Computed values

crystal	symmetry	method	remark	formation energy [eV/atom]	measured
Se2S	C2	r2SCAN	-	0.04	-
tetragonal ZnNiHf2	P4/mmm, No. 123	r2SCAN	-	-0.28	-
orthorhombic ordered InAs0.25Sb0.75	Pmm2, No. 25	PET-OMat-S (machine-learned potential)	-	-0.14	-
tetragonal perovskite MnCaO3	-	r2SCAN+U	-	-2.53	MnCaO3 (Pnma): formation enthalpy -1238 kJ/mol (powder)
NiWO4	P2/c	r2SCAN+rVV10	-	-2.03	formation enthalpy -1127 kJ/mol, or -1.947 eV/atom
monoclinic InRhBa3	Pm, No. 6	r2SCAN	-	-0.32	-
Tl2Ag2GeTe4	Fmm2	r2SCAN	-	-0.22	-
tetragonal Sc4PS4	I4/m, No. 87	r2SCAN	-	-2.02	-
tetragonal AlGa4CuTe8	P-42m, No. 111	r2SCAN	-	-0.41	-
YNi2Sn	P63/mmc	r2SCAN	-	-0.51	-
tetragonal BeZnCd2S4	I-4, No. 82	r2SCAN+rVV10	-	-0.93	-
trigonal ZrHfS3Te	P3m1, No. 156	HSE06	doubtful: it includes the strain energy of another functional's geometry	-1.55	-
Cs2SnP2Se6	P21/c	optB88-vdW	-	-0.63	-
chalcopyrite AgInSe2	I-42d	HSEsol	-	-0.53	formation enthalpy -241.8 kJ/mol, or -0.6265 eV/atom
monoclinic Co2CaSi4O12	C2, No. 5	r2SCAN+U	-	-2.61	-
Cd5Zn2Se7	R3m	LAK	doubtful: it includes the strain energy of another functional's geometry	-0.82	-
tetragonal Au4Lu	I4/m, No. 87	r2SCAN	-	-0.62	-
Rh2CrGa	Fm-3m	r2SCAN	-	-0.49	-
orthorhombic GaZnScMg	Pmmm, No. 47	HSE06	-	-0.39	-
half-Heusler NiScSb	-	r2SCAN	-	-0.99	-
orthorhombic InBiO4	Cmmm, No. 65	HSE06	-	-1.09	-
monoclinic C6H13Cl2Fe2NO11	Cc, No. 9	r2SCAN+U+rVV10	-	-0.96	-
orthorhombic PbAuCsTe2	Cmme, No. 67	HSE06	-	-0.60	-
rhombohedral BiIn2AgI6	R3, No. 146	r2SCAN	-	-0.60	-
cubic Rh3Ir	Pm-3m, No. 221	r2SCAN+rVV10	-	-0.01	-
MoCu2	P6/mmm	PBEsol	-	0.24	-
As2OS2	Cmc21	r2SCAN+D3(BJ)	-	-0.43	-
tetragonal AlPtLaGe2	I4mm, No. 107	r2SCAN	-	-0.86	-
triclinic La6CN2	P-1, No. 2	HSE06	doubtful: it includes the strain energy of another functional's geometry	-0.66	-
triclinic C30H24N4	P-1, No. 2	r2SCAN+rVV10	-	0.03	-
tetragonal GaInPt4Hf4Sb2	I-4, No. 82	r2SCAN	-	-1.07	-
hexagonal GaZr4SiC2	P-6m2, No. 187	r2SCAN	-	-0.87	-